Q: What does SevenNet-l3i5 (machine-learned potential) give for YRu₃GaBi [P6̄m2]?
A: The lowest optical-branch frequency at the BZ center (negative for an imaginary mode) is -48.36 cm^-1.

Q: What does SevenNet-l3i5 (machine-learned potential) give for Ca₃BN₃ [P4/mmm] (-3.6% biaxial strain in the (001) plane, other dimensions held)?
A: The lowest optical-branch frequency at the BZ center (negative for an imaginary mode) is 98.36 cm^-1.

Q: What does DFT-PBEsol give for ordered CdS₀.₅Se₀.₅ [P3m1]?
A: The lowest optical-branch frequency at the BZ center (negative for an imaginary mode) is 37.12 cm^-1, the lattice thermal conductivity at 300 K, averaged over x, y and z is 7.849 W/mK, the phonon thermal conductivity κph in the plane normal to c at 300 K is 7.933 W/mK, the lattice thermal conductivity parallel to c (300 K) is 7.682 W/mK and the orientation-averaged phonon thermal conductivity at 300 K for isotopically pure material is 8.079 W/mK.

Q: What does PET-MAD-S 1.6+D3(BJ) (machine-learned potential) give for ZnGeN2 [R-3m] (-3.6% biaxial strain in the (0001) plane)?
A: The lowest optical-branch frequency at the BZ center (negative for an imaginary mode) is 123.1 cm^-1, the lattice thermal conductivity at 300 K, averaged over x, y and z is 13.61 W/mK, the phonon thermal conductivity κph in the plane normal to c at 300 K is 16.01 W/mK, the lattice thermal conductivity parallel to c (300 K) is 8.809 W/mK and the orientation-averaged phonon thermal conductivity at 300 K for isotopically pure material is 14.16 W/mK.

Task: estimate the PET-OMat-S (machine-learned potential) result for V₃S₂ [R32].
Answer: lowest optical-branch frequency at the BZ center (negative for an imaginary mode) 167.1 cm^-1

Q: What does DFT-PBEsol give for CdHgTe2 [P-4m2] (+1% biaxial strain in the (100) plane)?
A: The lowest optical-branch frequency at the BZ center (negative for an imaginary mode) is 25.11 cm^-1.

Task: estimate the PET-OMAD-S (machine-learned potential) result for mercury sulfide [P6₃mc].
Answer: lowest optical-branch frequency at the BZ center (negative for an imaginary mode) 18.29 cm^-1

Q: What does DFT-PBEsol give for In₂AlP₂As [P3m1]?
A: The lowest optical-branch frequency at the BZ center (negative for an imaginary mode) is 48.25 cm^-1.

Q: What does MACE-MPA-0 (machine-learned potential) give for wurtzite zinc oxide?
A: The lowest optical-branch frequency at the BZ center (negative for an imaginary mode) is 92.88 cm^-1.

Task: estimate the DFT-PBEsol result for half-Heusler NbCoSn.
Answer: lowest optical-branch frequency at the BZ center (negative for an imaginary mode) 212.8 cm^-1, lattice thermal conductivity at 300 K, averaged over x, y and z 20.45 W/mK and orientation-averaged phonon thermal conductivity at 300 K for isotopically pure material 21.01 W/mK
Experiment gives it a thermal conductivity of 9.8 W/(m K) (polycrystal, 323 K, less the electrons' part, laser flash).

Task: estimate the rev-vdW-DF2 result for B₂PSb [R3m] (+1% biaxial strain in the (0001) plane).
Answer: lowest optical-branch frequency at the BZ center (negative for an imaginary mode) 149.7 cm^-1

Task: estimate the PET-OMAD-S (machine-learned potential) result for TaTiWC₃ [I4mm].
Answer: lowest optical-branch frequency at the BZ center (negative for an imaginary mode) 103.7 cm^-1

Q: What does MACE-MPA-0 (machine-learned potential) give for TaW₂N₃ [P6̄2m]?
A: The lowest optical-branch frequency at the BZ center (negative for an imaginary mode) is 115.5 cm^-1.

Task: estimate the PET-MAD-S 1.6 (machine-learned potential) result for GaSc4Al2N7 [I4mm].
Answer: lowest optical-branch frequency at the BZ center (negative for an imaginary mode) -58.90 cm^-1

Task: estimate the DFT-PBEsol result for rock-salt HfN [Fm-3m] (+2% biaxial strain in the (001) plane).
Answer: lowest optical-branch frequency at the BZ center (negative for an imaginary mode) 445.6 cm^-1, phonon contribution to the basal-plane electrical resistivity at 300 K 14.64 μΩ-cm, c-axis ρe-ph at 300 K 11.13 μΩ-cm, total EPC strength λ 0.806 and electronic MFP λe (T = 300 K) 5.191 nm
As measured, unstrained HfN (fcc, Fm-3m) has a resistivity of 33 μΩ cm.

Task: estimate the DFT (LDA) result for rubidium azide [P4/mmm].
Answer: lowest optical-branch frequency at the BZ center (negative for an imaginary mode) 126.9 cm^-1

Q: What does PET-OMAD-S (machine-learned potential) give for LaGa2 [P6/mmm]?
A: The lowest optical-branch frequency at the BZ center (negative for an imaginary mode) is -40.16 cm^-1.

Task: estimate the MACE-MPA-0 (machine-learned potential) result for TiNbMo₂ [P2/m].
Answer: lowest optical-branch frequency at the BZ center (negative for an imaginary mode) 163.2 cm^-1

Q: What does SevenNet-0+D3(BJ) (machine-learned potential) give for rock salt sodium chloride [Fm3̄m] (+1.5% biaxial strain in the (001) plane, other dimensions held)?
A: The lowest optical-branch frequency at the BZ center (negative for an imaginary mode) is 153.2 cm^-1.

Task: estimate the DFT-r2SCAN result for WCu₂Pt [P4/mmm].
Answer: lowest optical-branch frequency at the BZ center (negative for an imaginary mode) 56.18 cm^-1

Task: estimate the DFT (LDA) result for AgMgPdSn [F-43m].
Answer: lowest optical-branch frequency at the BZ center (negative for an imaginary mode) 85.83 cm^-1

Task: estimate the DFT-PBEsol result for K₂PdC₂ [P3̄m1] (+0.5% uniaxial strain along [0001]).
Answer: lowest optical-branch frequency at the BZ center (negative for an imaginary mode) 52.91 cm^-1 and phonon thermal conductivity κph in the plane normal to c at 300 K 1.912 W/mK

Task: estimate the DFT (LDA) result for ordered Sn₀.₂₅Ge₀.₇₅ [P4̄m2] (+2% biaxial strain in the (100) plane, other dimensions held).
Answer: lowest optical-branch frequency at the BZ center (negative for an imaginary mode) 68.11 cm^-1

Task: estimate the DFT-PBEsol result for Mg3NF3 [Pm-3m].
Answer: lowest optical-branch frequency at the BZ center (negative for an imaginary mode) 191.8 cm^-1, lattice thermal conductivity at 300 K, averaged over x, y and z 17.76 W/mK and orientation-averaged phonon thermal conductivity at 300 K for isotopically pure material 18.24 W/mK

Task: estimate the DFT-PBE result for zinc blende Si₀.₅Ge₀.₅ (-1.6% biaxial strain in the (001) plane).
Answer: lowest optical-branch frequency at the BZ center (negative for an imaginary mode) 406.4 cm^-1

Task: estimate the PET-OMAD-S (machine-learned potential) result for hcp cadmium.
Answer: lowest optical-branch frequency at the BZ center (negative for an imaginary mode) 31.80 cm^-1

Q: What does PET-OMAD-S (machine-learned potential) give for ZrVN₂ [R3̄m]?
A: The lowest optical-branch frequency at the BZ center (negative for an imaginary mode) is 84.39 cm^-1.

Task: estimate the PET-MAD-S 1.6 (machine-learned potential) result for Ba2MgWSe6 [Fm-3m].
Answer: lowest optical-branch frequency at the BZ center (negative for an imaginary mode) -49.91 cm^-1

Task: estimate the PET-MAD-S 1.6+D3(BJ) (machine-learned potential) result for InB₂AlP₄ [Amm2] (+2% uniaxial strain along [001], other dimensions held).
Answer: lowest optical-branch frequency at the BZ center (negative for an imaginary mode) 69.10 cm^-1

Q: What does DFT-PBEsol give for Ta3NbC4 [Cmmm]?
A: The lowest optical-branch frequency at the BZ center (negative for an imaginary mode) is 90.86 cm^-1, the total EPC strength λ is 0.768 and the electronic MFP λe (T = 300 K) is 4.473 nm.

Task: estimate the MACE-MPA-0 (machine-learned potential) result for TiCuAl [I4mm].
Answer: lowest optical-branch frequency at the BZ center (negative for an imaginary mode) 153.5 cm^-1

Task: estimate the DFT-PBEsol result for WVN [P4/nmm].
Answer: lowest optical-branch frequency at the BZ center (negative for an imaginary mode) 94.57 cm^-1